Laboratory data

composition & method & cell volume V [Å³] \\
\hline
CsAl3P6O20 (Aea2, Z = 4, diffraction) & experiment & 1620 \\
LiPN2 (I-42d, 16 atoms per cell, quoted from Schnick and Luecke) & experiment & 149 \\
BaFMgSb (LaOAgS-type (1111) tetragonal, P4/nmm, 8 atoms per cell, 293 K, powder XRD) & experiment & 205 \\
TeOF2 (P21, 16 atoms per cell, diffraction) & experiment & 241 \\
Sr3Ge2P4 (P21/c, 36 atoms per cell, diffraction) & experiment & 910 \\
Ga3Hf (D022, I4/mmm, 8 atoms per cell) & experiment & 136 \\
Sr6Li23 (Fm-3m, Z = 4, diffraction) & experiment & 3300 \\
ZnH12C4S2N2 (C2/c, 84 atoms per cell, 295 K, diffraction) & experiment & 868 \\
Na2TiGeO5 (P4/nmm, Z = 2, diffraction) & experiment & 229 \\
MgH4S2O9 (P21/c, Z = 4, diffraction) & experiment & 654 \\
Cu2O (Pn-3m, 6 atoms per cell) & experiment & 77 \\
H6C5O4 (P-1, 30 atoms per cell, 110 K, diffraction) & experiment & 292 \\
BaCoS2 (Cmme, Z = 4, diffraction) & experiment & 374 \\
Rb2UPd3Se6 (Fmmm, Z = 8, 100 K, diffraction) & experiment & 2600 \\
C5H11Cl2O3V (P-1, 44 atoms per cell, 173 K, diffraction) & experiment & 473 \\
AlH12C4N10F5 (Fdd2, Z = 8, 293 K, diffraction) & experiment & 2240 \\
Ca2FeCuSO3 (P4/nmm, 16 atoms per cell, powder XRD) & experiment & 219 \\
Cs2GeF6 (Fm-3m, 36 atoms per cell, Debye-Scherrer X-ray powder diffraction) & experiment & 729 \\
PrNi (Cmcm, Z = 4, diffraction) & experiment & 176 \\
CaHClO (P63mc, Z = 2, X-ray diffraction) & experiment & 128 \\
Na3Hg2 (P42/mnm, 20 atoms per cell, diffraction) & experiment & 566 \\
HoPt2 (Fd-3m, 24 atoms per cell, diffraction) & experiment & 437 \\
ZrV2 (Fd-3m, 24 atoms per cell, diffraction) & experiment & 408 \\
Sr3CuIrO6 (C2/c, 44 atoms per cell, diffraction) & experiment & 605 \\